First-principles data

crystal	symmetry	theory	remark	result	experiment
Sr$_{3}$Ag$_{2}$Sn	Cmmm	DFT (r2SCAN)	-	bare intraband plasma frequency ħω_p 3.75 eV; smallest principal Drude plasma energy ħω_p 2.79 eV; lowest volume plasmon energy E$_{p}$ 7.01 eV; plasmonic figure of merit −ε′/ε″ at 633 nm 0.51; opaque-surface solar absorptance α$_{sol}$ 41 %; visible light transmission (VLT) through a 10 nm film 44 %	-
γ′-Co$_{4}$N	-	DFT (LDA)	-	density of states within about 0.4 eV of the Fermi energy 1.288 states/eV per atom; spin polarisation in the vicinity of the Fermi level -62.86 %; max. atomic spin moment m$_{s}$ 1.843 Bohr magnetons	Co4N (Pm-3m): ordered moment = 1.48 μB (film, for Co, 300 K, XMCD)
Pd$_{12}$Au$_{3}$Sb	P4/mmm	DFT (r2SCAN)	-	N_4d(E$_{F}$) of Pd in states/(eV·Pd atom) 1.08; N_5d(E$_{F}$) of Au in states/(eV·Au atom) 0.22; N_5s(E$_{F}$) of Sb in states/(eV·Sb atom) 0.19; N_5p(E$_{F}$) of Sb in states/(eV·Sb atom) 0.36	-
PdCrO2	R-3m	revPBE+D3	-	shear modulus of a randomly oriented polycrystal 64.0 GPa; E$_{iso}$ 171 GPa; ν (polycrystalline) 0.336; single-crystal elastic constant C11 220 GPa; single-crystal elastic constant C12 95.9 GPa; single-crystal elastic constant C13 140 GPa	-
InAl$_{5}$SbAs$_{5}$	Pm	TPSS	doubtful: it includes the strain energy of another functional's geometry	mixing energy relative to InAl$_{5}$Sb$_{6}$ and InAl$_{5}$As$_{6}$ in the Pm structure 21.25 meV atom⁻¹	-
Am$_{2}$BN$_{2}$I	P2$_{1}$/m	DFT (r2SCAN)	-	2p orbital population per N atom (occupied states) 4.0; normalized first moment of the occupied N 2p projected density of states about the VBM -4.98 eV; 5p orbital population per I atom (occupied states) 5.1; normalized first moment of the occupied I 5p projected density of states about the VBM -4.97 eV	-
Fe$_{3}$O$_{2}$(O$_{2}$)$_{3}$	R$\bar{3}$m	r2SCAN+U	-	total magnetic moment per atom 0.00 μB/atom	-
BaPdSi$_{3}$	I4mm	DFT (r2SCAN)	-	electrical resistivity at 300 K 26.0 micro-ohm cm	-